DFT results

La2Co3Ir (R-3m) by PBEsol+DMFT -> γ 27.120 mJ/(mol K²)
MnMgGe₂O₆ (C2/c, No. 15) by r2SCAN+U -> constant-volume heat capacity at 50 K 20 J/(mol K), constant-volume heat capacity at 100 K 70 J/(mol K), constant-volume heat capacity at 200 K 143 J/(mol K), constant-volume heat capacity at 298 K 183 J/(mol K), constant-volume heat capacity at 600 K 228 J/(mol K), constant-volume heat capacity at 1000 K 241 J/(mol K)
Al₄IrCo₂ (R-3m, No. 166) by r2SCAN meta-GGA -> energy above the hull (EAH) 136 meV per atom, cohesive energy per atom 4.97 eV per atom, DOS(EF) 0.59 per eV per atom, band value of the electronic specific heat coefficient 9.66 mJ/(mol K²), density 7.40 g cm⁻³, heat of formation with spin-orbit effects included -0.544 eV per atom
Ga₂NiRhLa (P4/nmm, No. 129), (100)-oriented surface, d_slab = 6.4 Å by PBEsol+DMFT -> γ 10.030 mJ/(mol K²)
ordered Hf₀.₅Ti₀.₅Ir₃ (Fm-3m, No. 225) by PBEsol+DMFT -> γ 6.812 mJ/(mol K²)
InAg₅ (Cmmm, No. 65) by r2SCAN meta-GGA -> energy above the hull (EAH) 7 meV per atom, cohesive energy per atom 2.82 eV per atom, DOS(EF) 0.28 per eV per atom, band value of the electronic specific heat coefficient 3.90 mJ/(mol K²), density 10.06 g cm⁻³
RbFe2As2 (I4/mmm) by PBEsol+DMFT -> γ 40.740 mJ/(mol K²)
cubic V₃Si, shear strain of +1.5% between the [110] and [001] directions by PBEsol+DMFT -> γ 23.988 mJ/(mol K²) [measured: unstrained V3Si (A15, Pm-3n): Sommerfeld coefficient 55.2 mJ/(mol K²) (normal state extrapolated to 0 K, specific heat)]
GaSe (C2/m, No. 12) by r2SCAN+rVV10 -> constant-volume heat capacity at 50 K 16.0 J/(mol K), constant-volume heat capacity at 100 K 32.0 J/(mol K), constant-volume heat capacity at 200 K 43.8 J/(mol K), constant-volume heat capacity at 298 K 47.0 J/(mol K), constant-volume heat capacity at 600 K 49.2 J/(mol K), constant-volume heat capacity at 1000 K 49.6 J/(mol K) [measured: GaSe (P-6m2): heat capacity 47.9 J/(mol K) (calorimetry 60-300 K)]
ZnAl2Te2Se2 (C2) by r2SCAN+rVV10 -> constant-volume heat capacity at 50 K 60.2 J/(mol K), constant-volume heat capacity at 100 K 107.8 J/(mol K), constant-volume heat capacity at 200 K 148.4 J/(mol K), constant-volume heat capacity at 298 K 161.0 J/(mol K), constant-volume heat capacity at 600 K 170.8 J/(mol K), constant-volume heat capacity at 1000 K 173.6 J/(mol K)
Ir₅ScY₄ (P4/mmm, No. 123) by r2SCAN meta-GGA -> energy above the hull (EAH) 18 meV per atom, cohesive energy per atom 6.51 eV per atom, DOS(EF) 0.29 per eV per atom, band value of the electronic specific heat coefficient 6.7 mJ/(mol K²), density 11.76 g cm⁻³, heat of formation with spin-orbit effects included -0.871 eV per atom
TaHfSi, (001) thin film, slab thickness of about 7 Å, indexed in the ordered cell, Hf atoms nearest the surface replaced with Ti by PBEsol+DMFT -> γ 6.438 mJ/(mol K²)
ordered NiSb₀.₅P₀.₅ (Pnma, No. 62) by PET-MAD, harmonic, on a structure that the potential relaxed and DFT didn't -> ω_upper/ω_lower of the lowest phonon gap (MLIP, 1 if none) 1.04, zero-point energy from a machine-learned potential 36.1 meV per atom, vibrational entropy at 298 K by a learned potential 60.8 J/(mol K)
AgNiCr₂ (P4/mmm, No. 123), with the lattice vectors of Cr₂NiCu by PBEsol+DMFT -> γ 20.500 mJ/(mol K²)
GaHf₂ (P6₃/mmc, No. 194) by r2SCAN meta-GGA -> energy above the hull (EAH) 99 meV per atom, cohesive energy per atom 5.55 eV per atom, DOS(EF) 0.88 per eV per atom, band value of the electronic specific heat coefficient 6.18 mJ/(mol K²), density 12.3 g cm⁻³, heat of formation with spin-orbit effects included -0.366 eV per atom
Pd3Se2 (R32) by r2SCAN meta-GGA -> constant-volume heat capacity at 50 K 43.0 J/(mol K), constant-volume heat capacity at 100 K 88.5 J/(mol K), constant-volume heat capacity at 200 K 113.5 J/(mol K), constant-volume heat capacity at 298 K 119.5 J/(mol K), constant-volume heat capacity at 600 K 123.5 J/(mol K), constant-volume heat capacity at 1000 K 124.0 J/(mol K)